r2SCAN meta-GGA predicts that Ac3AlN (Pm-3m) has a volume of 30.1 Å³/atom.
r2SCAN meta-GGA predicts that Cs2SO4 (caesium sulphate) (Fddd) has a volume of 22.1 Å³/atom. In the lab, Cs2SO4 (Pnma) shows a volume of 20.13 Å³/atom (diffraction).